PBEsol+DMFT run on Sn2Ga3NiY3 (space group P-62m, No. 189) finished: electronic specific heat coefficient = 10.530 mJ/(mol K²)
r²SCAN run on InZr2 (space group P6_3/mmc, No. 194) finished: energy above the convex hull = 9 meV per atom, cohesive energy Ec = 4.93 eV atom⁻¹, N(EF) = 1.06 per eV per atom, γ_bare = 7.50 mJ/(mol K²), ρ = 7.35 g/cc
r²SCAN run on Bi2AlPd8 (space group C2/m, No. 12) finished: energy above the convex hull = 41 meV per atom, cohesive energy Ec = 4.08 eV atom⁻¹, N(EF) = 0.35 per eV per atom, γ_bare = 9.0 mJ/(mol K²), ρ = 11.57 g/cc, heat of formation with spin-orbit effects included = -0.323 eV atom⁻¹
r²SCAN run on Sn4PtCo (space group R-3m, No. 166) finished: energy above the convex hull = 14 meV per atom, cohesive energy Ec = 4.11 eV atom⁻¹, N(EF) = 0.25 per eV per atom, γ_bare = 3.48 mJ/(mol K²), ρ = 9.66 g/cc, heat of formation with spin-orbit effects included = -0.194 eV atom⁻¹
PBEsol+DMFT run on AlB2-type NbB2, +0.8% biaxial strain parallel to (10-10) finished: electronic specific heat coefficient = 2.751 mJ/(mol K²); vs measured: NbB2 (P6/mmm): Sommerfeld coefficient = 2.22 mJ/(mol K²) (roughly, below 10 K, by relaxation calorimetry, on a polycrystal)
PBEsol+DMFT run on NiRu2TiSi2 (space group P4mm, No. 99) finished: electronic specific heat coefficient = 7.422 mJ/(mol K²)
r²SCAN run on NASICON-type SrTi4P6O24 finished: vib. entropy (50 K) = 42 J/(mol K), vib. entropy (100 K) = 136 J/(mol K), vib. entropy (200 K) = 357 J/(mol K), vib. entropy (298 K) = 556 J/(mol K), vib. entropy (600 K) = 1022 J/(mol K), vib. entropy (1000 K) = 1424 J/(mol K)
r²SCAN run on Rh2SrP2 (space group I4/mmm, No. 139) finished: energy above the convex hull = 50 meV per atom, cohesive energy Ec = 4.94 eV atom⁻¹, N(EF) = 0.56 per eV per atom, γ_bare = 6.60 mJ/(mol K²), ρ = 6.40 g/cc
r²SCAN run on SrO3 (space group Aea2) finished: isochoric molar heat capacity at 50 K = 18.8 J/(mol K), isochoric molar heat capacity at 100 K = 42.4 J/(mol K), isochoric molar heat capacity at 200 K = 66.8 J/(mol K), isochoric molar heat capacity at 298 K = 78.4 J/(mol K), isochoric molar heat capacity at 600 K = 92.4 J/(mol K), isochoric molar heat capacity at 1000 K = 96.8 J/(mol K)
r²SCAN run on VNi2Se4 (space group C2/m, No. 12) finished: energy above the convex hull = 41 meV per atom, cohesive energy Ec = 3.99 eV atom⁻¹, N(EF) = 0.35 per eV per atom, γ_bare = 5.74 mJ/(mol K²), ρ = 6.39 g/cc
harmonic phonons (r2SCAN+U, with PBEsol+U's Born charges) run on NiPbLi2O4 (space group P4_122, No. 91), element: Li finished: ω_upper/ω_lower of the lowest-lying phonon gap (r2SCAN+U, 1 if none) = 1, vibrational zero-point energy at the r2SCAN+U level = 56.7 meV per atom, S_vib (298 K, r2SCAN+U) = 172.0 J/(mol K), vibrational heat capacity Cv at 298 K from r2SCAN+U harmonic phonons = 163.2 J/(mol K), r2SCAN+U lithium phonon band center = 303 1/cm, mean force constant of the lithium sublattice at the r²SCAN+U level = 43 N/m
r²SCAN run on Sc2SiC (space group C2/c) finished: energy above the convex hull = 86 meV per atom, cohesive energy Ec = 5.74 eV atom⁻¹, N(EF) = 0.11 per eV per atom, γ_bare = 1.04 mJ/(mol K²), ρ = 3.24 g/cc